DFT results

formula	space group	case	functional	remark	result	measured
Zr5Pb3Se	P6_3/mcm	-	a learned potential, harmonic, at constant volume, on a structure that the potential relaxed and DFT didn't	-	harmonic phonon heat capacity at 298 K calculated with a machine-learned potential 215.1 J/(mol K)	-
MgZnTe2	R3m	-	DFT (PBEsol)	-	frequency of the lowest Γ-point optical mode (negative values denote imaginary frequencies) 39.19 1/cm; average linear CTE at 300 K 6.602 ppm/K; Grüneisen coefficient at a temperature of 300 K 0.646; heat capacity at 300 K under constant pressure 95.32 J/(mol K); entropy S at T = 298.15 K 159.80 J/(mol K)	-
Nb3Ir	Pm-3n	-	DFT (PBEsol)	-	frequency of the lowest Γ-point optical mode (negative values denote imaginary frequencies) 108.3 1/cm; average linear CTE at 300 K 5.473 ppm/K; Grüneisen coefficient at a temperature of 300 K 1.651; heat capacity at 300 K under constant pressure 97.04 J/(mol K); entropy S at T = 298.15 K 132.84 J/(mol K)	-
BaLa2Mo2O3N4	I4/mmm	-	PBEsol, harmonic	-	ratio of upper to lower edge frequency of the lowest phonon band gap (PBEsol, 1 if no gap) 1; ZPE (PBEsol) 58.5 meV per atom; PBEsol vibrational entropy S_vib at 298 K 275 J/(mol K); isochoric heat capacity at T = 298 K from harmonic lattice dynamics (DFT-PBEsol) 240 J/(mol K)	-
TaSiSb	P4/nmm	element: Sb	PBEsol, harmonic, at constant volume	-	isochoric heat capacity at T = 298 K from harmonic lattice dynamics (DFT-PBEsol) 68.1 J/(mol K)	-
NaInTe	Cmcm	-	r²SCAN+rVV10, harmonic, at constant volume	-	harmonic heat capacity at 298 K by r2SCAN 72.9 J/(mol K)	-
LiPd	P-6m2	-	PET-OMAD-S (machine-learned potential)	-	entropy S at T = 298.15 K 54.78 J/(mol K)	-
CuPt	P4/mmm	-	DFT (PBEsol)	-	average linear CTE at 300 K 10.21 ppm/K; Grüneisen coefficient at a temperature of 300 K 2.245; heat capacity at 300 K under constant pressure 49.82 J/(mol K); entropy S at T = 298.15 K 73.42 J/(mol K)	-
AgBiOBr2	P4/nmm	-	PET-MAD, harmonic (on a structure that the potential relaxed and DFT didn't)	-	edge ratio ν_high/ν_low of the lowest-lying vibrational band gap predicted by an ML potential (1 for a gapless spectrum) 1.56; E_ZP (ML potential) 25.5 meV per atom; vibrational entropy at 298 K from a machine-learning potential 217.5 J/(mol K); harmonic phonon heat capacity at 298 K calculated with a machine-learned potential 118.0 J/(mol K)	-
CuAgIn2Te4	I-4	-	DFT (PBEsol)	-	average linear CTE at 300 K 6.786 ppm/K; Grüneisen coefficient at a temperature of 300 K 0.750; heat capacity at 300 K under constant pressure 194.88 J/(mol K); entropy S at T = 298.15 K 362.88 J/(mol K)	-
TaVH4	P4/mmm	element: H	PET-OMat, harmonic, at constant volume, on a structure that the potential relaxed and DFT didn't	-	harmonic phonon heat capacity at 298 K calculated with a machine-learned potential 56.4 J/(mol K)	-
MoNiB	Pnma	-	a learned potential, quasi-harmonic to first order, at constant pressure, on a structure that the potential relaxed and DFT didn't	-	molar heat capacity C_p at 300 K using a machine-learning force field 61.5 J/(mol K)	-
NaCd2SbTe	P-3m1	temperature: 600	self-consistent phonons (a learned potential corrected by r²SCAN, on DFT's structure as the potential relaxed it when warm)	-	static ω_min in the supercell (SCPH, r2SCAN-corrected ML potential, T = 600 K) 12 1/cm; static-limit frequency of the lowest-lying mode that doubles the unit cell, from SCPH at 600 K with a machine-learned potential corrected to the r2SCAN level 12 1/cm; static frequency of the lowest-lying zone-centre optic mode at 600 K by SCPH with an interatomic potential corrected to the r2SCAN level 21 1/cm; vibrational anharmonicity σ at 600 K calculated by SCPH with an r2SCAN-corrected machine-learning force field 0.46; vibrational free energy at 600 K from SCPH with an r2SCAN-corrected potential -252.6 meV per atom; vibrational entropy at 600 K from SCPH with an r2SCAN-corrected machine-learning potential 326.0 J/(mol K)	-
TlCaF3	R-3	-	a learned potential, harmonic, at constant volume, on a structure that the potential relaxed and DFT didn't	-	harmonic phonon heat capacity at 298 K calculated with a machine-learned potential 113.5 J/(mol K)	-
YbAg2Si2	I4/mmm	-	PBEsol, quasi-harmonic to first order, at constant pressure	-	isobaric heat capacity C_p at 300 K (PBEsol) 121.0 J/(mol K)	-
PbMgGe2O6	R-3	-	a learned potential, harmonic, at constant volume, on a structure that the potential relaxed and DFT didn't	-	harmonic phonon heat capacity at 298 K calculated with a machine-learned potential 179 J/(mol K)	-
InBP2	P3m1	-	DFT (PBEsol)	-	frequency of the lowest Γ-point optical mode (negative values denote imaginary frequencies) 69.26 1/cm; average linear CTE at 300 K 3.698 ppm/K; linear thermal expansivity normal to the c-axis at 300 K 3.181 ppm/K; linear thermal expansion coefficient parallel to the c axis at 300 K 4.733 ppm/K; Grüneisen coefficient at a temperature of 300 K 0.481; heat capacity at 300 K under constant pressure 82.28 J/(mol K)	-
IrPd3	Pm-3m	-	DFT (PBEsol)	-	average linear CTE at 300 K 9.063 ppm/K; Grüneisen coefficient at a temperature of 300 K 2.362; heat capacity at 300 K under constant pressure 101.00 J/(mol K); entropy S at T = 298.15 K 141.80 J/(mol K)	-
CdZrO3	R-3	-	DFT (PBEsol)	-	frequency of the lowest Γ-point optical mode (negative values denote imaginary frequencies) 110.0 1/cm; ⟨ε_∞⟩ 4.892; average linear CTE at 300 K 7.611 ppm/K; Grüneisen coefficient at a temperature of 300 K 1.277; heat capacity at 300 K under constant pressure 101.95 J/(mol K); entropy S at T = 298.15 K 111.70 J/(mol K)	-
LiScO2	I4_1/amd	-	r²SCAN, harmonic, at constant volume	-	harmonic heat capacity at 298 K by r2SCAN 76.4 J/(mol K)	-
Heusler ScPd2In	Fm-3m	-	PET-OMAD-S (machine-learned potential)	-	frequency of the lowest Γ-point optical mode (negative values denote imaginary frequencies) 94.13 1/cm; average linear CTE at 300 K 14.96 ppm/K; Grüneisen coefficient at a temperature of 300 K 2.404; heat capacity at 300 K under constant pressure 99.16 J/(mol K); entropy S at T = 298.15 K 157.48 J/(mol K)	-
elpasolite Cs2NaScF6	-	-	r²SCAN, quasi-harmonic to first order, at constant pressure	-	heat capacity at constant pressure at 300 K (r2SCAN) 235 J/(mol K)	-
KH	Fm-3m	-	PET-OMAD-S (machine-learned potential)	doubtful	average linear CTE at 300 K 45.54 ppm/K; Grüneisen coefficient at a temperature of 300 K 1.393; heat capacity at 300 K under constant pressure 39.64 J/(mol K); entropy S at T = 298.15 K 52.50 J/(mol K)	linear thermal expansion coefficient = 31.9 10⁻⁶/K (295 to 543 K, in situ synchrotron powder XRD), heat capacity = 38 J/(mol K) (298 K)
Yb4Pd7Ge6	Im-3m	-	a learned potential, quasi-harmonic to first order, at constant pressure, on a structure that the potential relaxed and DFT didn't	-	molar heat capacity C_p at 300 K using a machine-learning force field 416 J/(mol K)	-
zinc-blende AlP	-	-	DFT (PBE)	-	average linear CTE at 300 K 3.587 ppm/K; Grüneisen coefficient at a temperature of 300 K 0.541; heat capacity at 300 K under constant pressure 41.54 J/(mol K); entropy S at T = 298.15 K 42.28 J/(mol K)	linear thermal expansion coefficient = 4.5 10⁻⁶/K (300 K), heat capacity = 42 J/(mol K) (298 K), standard entropy = 47.3 J/(mol K) (zincblende, 298.15 K)
Li2O	Fm-3m	-	PET-OMAD-S (machine-learned potential)	-	frequency of the lowest Γ-point optical mode (negative values denote imaginary frequencies) 441.9 1/cm; average linear CTE at 300 K 21.17 ppm/K; Grüneisen coefficient at a temperature of 300 K 1.389; heat capacity at 300 K under constant pressure 53.85 J/(mol K); entropy S at T = 298.15 K 37.02 J/(mol K)	linear thermal expansion coefficient = 33.6 10⁻⁶/K (298 to 1273 K), heat capacity = 54.18 J/(mol K) (298.15 K), standard entropy = 37.93 J/(mol K) (298 K)
YP	Fm-3m	-	DFT (PBEsol)	-	average linear CTE at 300 K 8.925 ppm/K; Grüneisen coefficient at a temperature of 300 K 1.425; heat capacity at 300 K under constant pressure 45.94 J/(mol K); entropy S at T = 298.15 K 54.74 J/(mol K)	-
AlB2-type YB2	-	at 8 GPa	DFT (PBEsol)	-	frequency of the lowest Γ-point optical mode (negative values denote imaginary frequencies) 375.1 1/cm; average linear CTE at 300 K 4.526 ppm/K; linear thermal expansivity normal to the c-axis at 300 K 3.653 ppm/K; linear thermal expansion coefficient parallel to the c axis at 300 K 6.273 ppm/K; Grüneisen coefficient at a temperature of 300 K 1.066; heat capacity at 300 K under constant pressure 52.95 J/(mol K)	YB2 (AlB2 type, P6/mmm) at ambient pressure: linear thermal expansion coefficient = 8.5 10⁻⁶/K (along c, 293 to 873 K); YB2 (P6/mmm) at ambient pressure: linear thermal expansion coefficient = 9.4 10⁻⁶/K (in the basal plane, 300 to 900 K)
cubic SnTe	-	at 3 GPa	DFT (PBEsol)	-	average linear CTE at 300 K 12.43 ppm/K; Grüneisen coefficient at a temperature of 300 K 1.650; heat capacity at 300 K under constant pressure 49.94 J/(mol K); entropy S at T = 298.15 K 94.94 J/(mol K)	SnTe (Fm-3m) at ambient pressure: heat capacity = 12.422 cal/(mol K) (298 K), standard entropy = 101.3 J/(mol K) (298 K); SnTe (cubic, Fm-3m) at ambient pressure: linear thermal expansion coefficient = 21 10⁻⁶/K (270 K)
NiSiS	Pca21	-	PBEsol, harmonic	-	ratio of upper to lower edge frequency of the lowest phonon band gap (PBEsol, 1 if no gap) 1.02; ZPE (PBEsol) 54.0 meV per atom; PBEsol vibrational entropy S_vib at 298 K 60.9 J/(mol K)	-
Pd2CuH2	I4/mmm	element: Pd	a learned potential, harmonic, at constant volume, on a structure that the potential relaxed and DFT didn't	-	harmonic phonon heat capacity at 298 K calculated with a machine-learned potential 100.0 J/(mol K)	-
D022 TiAl3	-	-	DFT (PBEsol)	-	frequency of the lowest Γ-point optical mode (negative values denote imaginary frequencies) 202.7 1/cm; average linear CTE at 300 K 10.51 ppm/K; linear thermal expansivity normal to the c-axis at 300 K 10.01 ppm/K; linear thermal expansion coefficient parallel to the c axis at 300 K 11.49 ppm/K; Grüneisen coefficient at a temperature of 300 K 1.487; heat capacity at 300 K under constant pressure 89.88 J/(mol K)	linear thermal expansion coefficient = 13.5 10⁻⁶/K, linear thermal expansion coefficient = 10.65 10⁻⁶/K (293 to 1143 K), heat capacity = 90.48 J/(mol K) (powder, 298.15 K, adiabatic calorimetry)